First-principles data

| Crystal | Symmetry | System | Functional | Remark | Result | experiment |
|---|---|---|---|---|---|---|
| AsMgPt₅ | #123 | - | DFT-r2SCAN | without LO-TO splitting | highest zone-center phonon frequency 268 cm-1 | - |
| CuHfIrTi | #216 | - | DFT-r2SCAN | - | unscreened plasma energy of free electrons 3.86 eV; lowest plasmon 14.97 eV; plasmonic quality −ε1/ε2 at 633 nm 0.46; sunlight absorbed by an opaque piece 44 %; daylight through a 10 nm film 49 %; mean interband ε2 from 800 to 2500 nm 42 | - |
| ScRuRhSi | F-43m | - | DFT-r2SCAN | - | states at the Fermi level 0.075 per eV per atom | - |
| In₃Mg₂Pd₄ | #164 | - | DFT-r2SCAN | - | colour CIELAB (L*) 71; colour CIELAB (a*) 3; colour CIELAB (b*) -8; colour CIELAB (C*) 8 | - |
| CCoMgRu₂ | #123 | - | DFT-r2SCAN | metallic, and in good metals electrons carry most of the heat | bulk over shear modulus 1.88; longitudinal sound speed 6.66 km/s; transverse sound speed 3.72 km/s; mean sound speed 4.14 km/s; Debye temperature 532 K; minimum lattice thermal conductivity 1.5 W/(m K) | - |
| ZnO–SnO₂–In₂O₃ glass (76.9 mol% ZnO, 20.5 mol% SnO₂, 2.6 mol% In₂O₃) | - | - | r²SCAN+rVV10 | a learned potential made the glass | electronic dielectric constant 4.29; static dielectric constant 13.7 | - |
| orthorhombic europium trifluoride | - | 151Eu Mössbauer spectroscopy | DFT-r2SCAN | - | isomer shift against EuF3 (Eu) 1.8 mm/s | - |
| HfIr₆Ta | #123 | - | DFT-r2SCAN | - | shear modulus 201 GPa; Young's modulus 499 GPa; Poisson ratio 0.24; density 20.9 g/cm³; hydrostatic bulk modulus 325 GPa; universal anisotropy index 0.39 | - |
| AlAs₈Ga₇ | #216 | As-on-Al antisite (As_Al) | r²SCAN with HSE06 band edges | further charges may be stable | unpaired electrons (charge +2) 0.00; unpaired electrons (charge +1) 1; unpaired electrons (charge 0) 0.00 | - |
| SrTiO₃ (100) (Pm3̄m) covered by TaMoN (001) (P4/nmm) | - | - | r²SCAN+rVV10 | this method failed a lab check: work of separation | work of separation 1.79 J/m² | - |
| Fe₃Ge | #225 | under biaxial strain of +2% in the (110) plane | DFT-PBEsol | - | net magnetic moment 1.32 μB/atom | unstrained Fe3Ge (Fm-3m): saturation moment per atom = 1.323 μB (saturation magnetisation) |
| Se₂SnTi | #166 | - | DFT-r2SCAN | metallic, and in good metals electrons carry most of the heat | bulk over shear modulus 2.34; longitudinal sound speed 3.66 km/s; transverse sound speed 1.91 km/s; mean sound speed 2.14 km/s; Debye temperature 220 K; minimum lattice thermal conductivity 0.50 W/(m K) | - |